DFT results

Task: estimate the r2SCAN+rVV10 with HSE06 band edges result for S on In's site in ScInS3 [Cmc21].
Answer: luminescence band width at 300 K for capture of an electron by the defect with charge 0 0.46 eV

Q: What does r²SCAN give for Ce3CuSnS7 [P63]?
A: The bulk modulus is 54 GPa.

Q: What does r2SCAN+rVV10 give for In2UCl4F2 [C2/m, No. 12]?
A: The valence-band effective DOS at 300 K is 5.9e+20 per cm³, the energy offset ΔE to the next same-spin valence band is 0.10 eV and the ΔE to VB top of opposite spin is 0.92 eV.

Task: estimate the HSE06 result for ZrFeOs2B2 [Cmmm, No. 65].
Answer: density of states N(E) averaged over approximately E_F ± 0.4 eV 0.249 states/eV per atom, spin polarization ratio near the Fermi energy 14.15 % and largest atomic spin magnetic moment 2.472 μB

Task: estimate the r²SCAN result for BaRhP [P2_13, No. 198].
Answer: color coordinate L* 75, redness (a*) 0.00, colour coordinate b* 2 and C* (CIELAB color) 2

Task: estimate the r²SCAN result for CaRh2Al9 [I4_1/amd, No. 141].
Answer: 4d-projected electron count per Rh site in the occupied bands 8.5, DOS-weighted average of E − E_F over occupied Rh 4d states -3.54 eV, 3p-projected electron count per Al site in the occupied bands 2.2 and DOS-weighted average of E − E_F over occupied Al 3p states -4.21 eV

Q: What does r²SCAN give for Sr2Ni2Ag [Immm, No. 71]?
A: The bulk modulus is 55 GPa.

Experimentally, Sr2GeSe4 (Ama2) has a volume of 28.70 Å³/atom (diffraction).
Task: estimate the LDA result for Sr2GeSe4 [P2_1/m, No. 11].
Answer: atomic volume 26.6 A^3/atom

Q: What does rMS-RPBEl give for vanadium digermanide [I4/mmm, No. 139]?
A: The atomic volume is 14.5 A^3/atom.

Task: estimate the r²SCAN result for CoNi2Ir3 [C2/m].
Answer: formation energy 0.02 eV per atom

Q: What does r2SCAN+U give for PbFe2PaO8 [I-4m2, No. 119]?
A: The volume magnetization μ_0M is 0.011 T and the spin polarisation at the Fermi level is 4 %.

Q: What does r²SCAN give for ZrTaC2 [P4/mmm, No. 123]?
A: The Zr 4d partial density of states at the Fermi level per eV per Zr atom is 0.29, the Ta 5d partial density of states at the Fermi level per eV per Ta atom is 0.43 and the C 2p partial density of states at the Fermi level per eV per C atom is 0.16.

Task: estimate the r²SCAN result for rhombohedral LaOF [R-3m] (at 300 K).
Answer: upper cut-off frequency enclosing 50% of the integrated spectral thermal conductivity κ(ω) 69 cm^-1 and upper cut-off frequency enclosing 90% of the integrated spectral thermal conductivity κ(ω) 178 cm^-1

Task: estimate the r²SCAN result for Sc2Ni2In [Cmmm, No. 65].
Answer: EFG V_zz (Sc) -1.44 ×10²¹ V/m², quadrupole asymmetry parameter for scandium 0.47, magnitude of C_Q(Sc) 7.65 MHz, maximum scandium nuclear quadrupole resonance (NQR) frequency 1.60 MHz, EFG V_zz (Ni) 6.02 ×10²¹ V/m² and quadrupole asymmetry parameter for nickel 0.83

Q: What does HSE06 give for a neutral Cd-on-Te antisite (site 7 of 7) in Cd6ZnTe7 [R3m] (42-atom cell)?
A: The calculated widest gap in the density of states around E_F is 1.247 eV and the calculated gap between the highest occupied and lowest unoccupied levels is 0.028 eV.

Task: estimate the G0W0 from r2SCAN result for quadruple perovskite SrCu3Sn4O12 (start: r²SCAN).
Answer: r2SCAN+G0W0 band gap 2.95 eV, minimum direct quasiparticle gap within a single spin channel (G_0W_0, r²SCAN starting point) 2.95 eV, spin splitting of the conduction band edge (r2SCAN+G0W0) 0.08 eV and valence band edge spin splitting (G0W0 on r2SCAN) 0.46 eV

Q: What does r2SCAN+rVV10 give for a (1 0 0)-oriented C12H8Ag2N4 surface [C2/c, No. 15] (a half layer of Ag termination above N)?
A: The occupied surface-state energy referenced to the valence band top is 0.49 eV, the energy separation of unfilled surface states below the conduction-band bottom is 0.53 eV and the scalar surface stress ½ Tr f (positive if tensile) is 0.1 N/m.

Q: What does r²SCAN give for Ni3Fe5AlCr3O15N [Cm, No. 8]?
A: The formation energy is -1.85 eV per atom.

Task: estimate the r2SCAN+rVV10 result for C18H30N4S2 [P-1, No. 2].
Answer: 3p-projected electron count per S site in the occupied bands 3.9 and barycentre of the filled part of the S 3p band referenced to the valence band edge E_v -3.44 eV

Task: estimate the r2SCAN and HSE06 result for manganese silicon nitride [Pna2_1, No. 33].
Answer: piezoelectric stress coefficient e_33 maximized over crystal orientation 0.69 C/m², highest longitudinal piezoelectric charge constant d 3.2 pC/N, maximum piezoelectric strain constant in shear 4.9 pC/N, absolute value of the hydrostatic piezoelectric charge coefficient 0.7 pC/N, maximum longitudinal piezoelectric voltage coefficient 32.9 mV m/N and max. thickness-mode k² 1.4 %

Q: What does r²SCAN give for OsO2/c-BN (001)?
A: The interfacial energy per unit area (γ_int) is -1.25 J m-2.

Task: estimate the r²SCAN result for CaMg2Au2Zn2 [R-3m, No. 166].
Answer: real permittivity ε′ at 633 nm -14 and imaginary part of the relative permittivity at 633 nm 7.4

Task: estimate the r2SCAN+U result for strontium molybdenum trioxide [P4/mmm, No. 123].
Answer: Δa/a_0 in percent at a ΔV/V_0 of 1% 0.37 and per cent change in c-axis length for a unit-cell volume change of 1 per cent 0.27

Q: What does r2SCAN with HSE06 band edges give for interstitial Zn in Sr2ZnO3 [Pnma] (remark: further charges may be stable)?
A: The zero-phonon line for hole capture in charge state +1 is 3.31 eV, the reorganisation energy λ for hole capture by a centre of charge +1 is 1.06 eV, the mean energy of the phonons coupled to hole capture by a centre of charge +1 is 48 meV, the lower-bound estimate of the Huang–Rhys parameter S for hole trapping in charge state +1 is 22.1 and the emission maximum assuming radiative hole capture by a center of charge +1 is 2.25 eV.